Computed values

When Pb5S2I6 (C2/m) is measured, the band gap is 1.73 eV (diffuse reflectance).
Q: What does r2SCAN0 give for Pb5S2I6 [C2/m] (on the r2SCAN+rVV10 structure)?
A: The theoretical band gap is 3.3 eV.

Q: What does HSE06 with spin-orbit coupling give for CdAlSbTe [Pca21, orthorhombic]?
A: The theoretical band gap is 1.6 eV.

Task: estimate the HSE result for Ba3SnS [Pnma, orthorhombic].
Answer: theoretical band gap 1.1 eV

Task: estimate the HSE result for CeWO4Cl [Pc, monoclinic].
Answer: theoretical band gap 3.1 eV

Task: estimate the r2SCAN-L result for LuAgO2 [P63/mmc, hexagonal].
Answer: theoretical band gap 2.3 eV

Q: What does SOGGA give for La2IrO5 [I4/m, tetragonal] (at 5 GPa)?
A: The theoretical band gap is 0.0 eV.

Q: What does HSE give for a random solid solution of GdTixAl1−xO3 (x = 0.125) [Pnma, orthorhombic]?
A: The theoretical band gap is 2.6 eV.

Q: What does GGA-PBEsol give for Mg2SnCdSe4 [C2/m, monoclinic] (+1.5% biaxial strain in the (010) plane) (remark: doubtful: the gap is so narrow that the bands may be crossed or inverted)?
A: The theoretical band gap is 0.1 eV.

Q: What does HSE12s give for Sc2ZrN3 [Immm, orthorhombic] (-0.5% uniaxial strain along [010])?
A: The theoretical band gap is 0.0 eV.

Task: estimate the HSE result for Y6SiSe3S2 [C2/m, monoclinic].
Answer: theoretical band gap 0.0 eV

Task: estimate the DD-RSH-CAM result for CO2 [Pa-3] (at 4 GPa).
Answer: theoretical band gap 12.4 eV

Q: What does HSE give for PrHAt2 [R3m, rhombohedral] (remark: 4f levels left out)?
A: The theoretical band gap is 3.2 eV.

In experiments on unstrained CuAlSnSe4 (tetragonal), the band gap is 1.9 eV.
Task: estimate the DD-RSH-CAM result for CuAlSnSe4 [I-4, tetragonal] (-2% biaxial strain in the (001) plane).
Answer: theoretical band gap 2.0 eV

Task: estimate the HSE result for Sr2Pd12Ge7 [P-6, hexagonal].
Answer: theoretical band gap 0.0 eV

Q: What does r²SCAN give for Sc3Pd2CuAl3 [P-62m, hexagonal]?
A: The theoretical band gap is 0.0 eV.

Task: estimate the HSE result for K2FeP2O7 [P-421m].
Answer: theoretical band gap 4.3 eV

Task: estimate the M06-SX result for Bi2Ge3O9 [P63/m].
Answer: theoretical band gap 4.9 eV

Q: What does HSE give for Pb(OH)2 [Cm, monoclinic]?
A: The theoretical band gap is 3.4 eV.

Experiment gives unstrained GeO2 (hexagonal, quartz type, P3121) a band gap of 6.6 eV.
Task: estimate the vdW-DF3-opt2 result for quartz-type GeO2 (+1.5% uniaxial strain along [1-100], other dimensions held).
Answer: theoretical band gap 3.4 eV

As measured, InSbSe3 (α, orthorhombic) has a band gap of 1.1 eV.
Q: What does HSE give for InSbSe3 [C2/m]?
A: The theoretical band gap is 1.2 eV.

Q: What does GGA-PBEsol give for the CrAl2 (001) surface [I41/amd, tetragonal] (17.3 Å film)?
A: The theoretical band gap is 0.0 eV.

Task: estimate the MS1 result for Cs2CdS2 [Ibam, orthorhombic] (-1.6% biaxial strain in the (010) plane).
Answer: theoretical band gap 3.0 eV

Task: estimate the HSE result for HfTa2Nb2 [P-1].
Answer: theoretical band gap 0.0 eV

Q: What does r2SCAN+SOC give for vacancy-ordered double perovskite Rb2TiCl6 [Fm-3m]?
A: The theoretical band gap is 2.4 eV.

Q: What does GGA-PBEsol give for the RhCo2 (100) surface [P4/nmm, tetragonal] (5.2 Å film)?
A: The theoretical band gap is 0.0 eV.

Task: estimate the HSE result for LaCu3Rh4O12 [Im-3, cubic].
Answer: theoretical band gap 1.3 eV

Q: What does r²SCAN give for LaTiTaO6 [P-31c]?
A: The theoretical band gap is 4.0 eV.

Q: What does TPSS give for KZn4P3 [R-3m, rhombohedral]?
A: The theoretical band gap is 0.6 eV.

Task: estimate the HSE result for NaPF6 [Fm-3m].
Answer: theoretical band gap 9.8 eV

Task: estimate the HSE result for the SrPtZn (11-20) surface [P-6m2, hexagonal] (10.8 Å film).
Answer: theoretical band gap 0.0 eV

Task: estimate the r²SCAN result for Ni2CuAl4 [Amm2, orthorhombic].
Answer: theoretical band gap 0.0 eV

Q: What does HSE give for Al7InB2N4As6 [Pm]?
A: The theoretical band gap is 0.0 eV.